| Crystal | Space group | Theory | Bulk modulus K [GPa] | experimental value |
|---|---|---|---|---|
| tetragonal MnNi6Ge | P4/mmm, tetragonal | r2SCAN meta-GGA | 197 | - |
| trigonal BaSi2 | P-3m1 | r2SCAN meta-GGA | 55 | BaSi2 (Pnma): bulk modulus = 27.9 GPa |